{"compound": "potassium thallium vanadium oxide (K₂TlVO₄)", "space_group": "#59", "method": "r2SCAN", "cell volume per atom [Å^3/atom]": 18.4}
{"compound": "Nb3In", "space_group": "P4/mmm", "method": "PBEsol", "cell volume per atom [Å^3/atom]": 18.3, "experimental value": "Nb3In (Pm-3n): volume = 18.64 Å³/atom (diffraction)"}
{"compound": "rubidium sodium indium antimonide (Rb₂NaInSb₂)", "space_group": "#72", "method": "r2SCAN+rVV10", "cell volume per atom [Å^3/atom]": 36.0}
{"compound": "beryllium zinc mercury telluride (Be₂Zn₅Hg₃Te₁₀)", "space_group": "#6", "method": "r2SCAN", "cell volume per atom [Å^3/atom]": 29.3}